r2SCAN gives LiNi2Ga3 (P-3m1, No. 164) a ρ of 7.54 g/cm3, an energy above the lowest-energy combination of other phases of 44 meV per atom, an energy of cohesion of 3.60 eV per atom and an electronic density of states at the Fermi level N(E_F) of 0.29 per eV per atom.

LDA predicts that the V(Te)[0] defect (site 1 of 6) in a sheet of Bi3SbTe6 (20-atom cell) (remark: doubtful) has an electron affinity (EA) of 4.56 eV.

HSE06 gives NaZnSb (P6_3mc, No. 186) a calculated E_g (direct) of 0.68 eV.

HSE06 predicts that MnSO4 (Cmcm, No. 63) has a calculated E_g (direct) of 6.06 eV.

PBEsol predicts that ordered Al0.5Ga0.5N (R-3m, No. 166) (on the lattice of ScGaN2) has an average electron effective mass of 0.27 m0.

r2SCAN predicts that NiAs-type IrSn (P63/mmc) (-0.8% biaxial strain in the (0001) plane) has a density of electronic states g(E) within roughly 0.2 eV on either side of the Fermi level of 0.357 states/eV per atom, a ⟨v_F⟩ of 8.689 10⁵ m/s, a free-carrier plasma energy averaged over all directions of 6.529 eV, an unscreened plasma energy in the basal plane of 7.070 eV, a ħω_p,c of 5.284 eV and an orientation-averaged ρλ product of 11.10 10⁻¹⁶ Ω m².

Measurements on Na2Fe2O4 (phase not stated) find a formation enthalpy of -1330.5 kJ/mol (298 K). r²SCAN+U gives gamma-NaFeO2 a ΔH_f of -1.79 eV per atom.

r²SCAN+U gives LiCrMoO4 (C2/c, No. 15) a ρ of 4.73 g/cm3 and an energy above the lowest-energy combination of other phases of 60 meV per atom.

PBE gives CuTiSe2 (P-3m1) a ΔH_f of -0.70 eV per atom.

r2SCAN gives AlTaN2 (10-12) (P6_3/mmc, No. 194) a specific surface energy of 2.90 J m⁻².

r²SCAN+U predicts that MgFe3O2(PO4)2 (C2, No. 5) has a highest magnetic moment on any atom of 3.96 Bohr magnetons, a μ_0M of 0.00 T and an energy of the lowest non-ferromagnetic order relative to the ferromagnetic state of -66 meV per magnetic atom.

r2SCAN predicts that LiCuUO4 (Imma, No. 74) has a cell volume per atom of 12.8 Å3/atom.

r²SCAN with spin-orbit coupling predicts that KLi2LaAs2 (P-3m1, No. 164) has an E_g (r2SCAN+SOC) of 1.22 eV.

Experiment gives NaCl (Fm-3m) at ambient pressure a Debye temperature of 300 K (calorimetric). Experiment gives NaCl (halite, Fm-3m) at ambient pressure a longitudinal speed of sound of 4.51 km/s. Experiment gives NaCl (rock salt, Fm-3m) at ambient pressure a transverse speed of sound of 2.612 km/s (300 K, Hill average from single-crystal constants, ultrasonic pulse). PET-OMAD-S (machine-learned potential) predicts that rock-salt NaCl (Fm-3m) (at 4 GPa) has an isotropic aggregate V_P of 5.336 km s⁻¹, a polycrystalline transverse sound velocity of 2.875 km s⁻¹ and a Debye temperature derived from elastic moduli of 354.4 K.

r2SCAN predicts that Li9NS3 (Pm-3m, No. 221) has a calculated energy band gap of 2.96 eV.

Measurements on CrF3 (rhombohedral, R-3c) find a density of 3.8 g/cm³. r²SCAN+U predicts that CrF3 (P4_2/mnm, No. 136) has a ρ of 3.85 g/cm3.

PBE gives CuZnPS4 (I-4, No. 82) a ρ of 3.51 g/cm3, an energy above the lowest-energy combination of other phases of 15 meV per atom and an energy of cohesion of 3.29 eV per atom.

r2SCAN predicts that LiSc3O4 (I4/mmm) has a net magnetic moment μ of 0.00 μ_B/atom.

PBEsol predicts that ordered Zr0.5Ti0.5N (R-3m, No. 166) has a density of electronic states g(E) within roughly 0.2 eV on either side of the Fermi level of 0.388 states/eV per atom, a ⟨v_F⟩ of 6.860 10⁵ m/s, an isotropic shear modulus μ (Hill approximation) of 170.2 GPa, an isotropic Young's modulus in the Voigt–Reuss–Hill (VRH) scheme of 423.5 GPa, a C11 of 480.2 GPa and a C12 of 143.4 GPa.

r2SCAN predicts that TiTaVAl5 (P4/mmm) has a density of electronic states g(E) within roughly 0.2 eV on either side of the Fermi level of 0.375 states/eV per atom.

r2SCAN predicts that Ni (no spin) has a ΔH_f of 0.12 eV per atom.

Measurements on Ti2In5 (P4/mbm) find a band gap of 0 eV (metallic, no gap). r²SCAN+rVV10 gives Ti2In5 (P4/mbm, No. 127) a calculated energy band gap of 0.00 eV.

PBE gives Mg2Hf3Ta2O13 (C2/m, No. 12) a calculated E_g (direct) of 2.84 eV.

r2SCAN predicts that Cs2Rb2(N3)3Cl (Pn-3) has a net magnetic moment μ of 0.00 μ_B/atom.

r²SCAN+rVV10 gives RbTlSe2 (R-3m, No. 166) a net magnetic moment μ of 0.00 μ_B/atom.

r²SCAN+rVV10 predicts that Hg3SiSe2F6 (P-3m1) has a calculated energy band gap of 3.05 eV.

r2SCAN gives Ti4Ni3Rh (Im-3m, No. 229) a cell volume per atom of 13.8 Å3/atom.

PBEsol predicts that CaY2Co2 (R-3m) has a ΔH_f of -0.15 eV per atom.

r²SCAN+U gives NiVO3 (C2) a ρ of 5.33 g/cm3 and an energy above the lowest-energy combination of other phases of 53 meV per atom.

Measurements on NaAsS2 (P21/c) find a density of 2.86 g/cm³ (monoclinic, directly measured density). PBE predicts that NaAsS2 (P2_1/c, No. 14) has a ρ of 2.72 g/cm3, an energy above the lowest-energy combination of other phases of -46 meV per atom and an energy of cohesion of 3.15 eV per atom.

r²SCAN with independent particles and r²SCAN's gap predicts that LiNbF6 (Fm-3m) (gap: own, wavelength: 589, thickness: 500) has an ion-clamped dielectric constant within the independent-particle approximation (IPA) of 2.37.

r²SCAN, of the electrons alone, at long wavelengths gives CaAg2(CN)4 (P2/m, No. 10) an index of refraction of 1.753 and a birefringence of 0.135.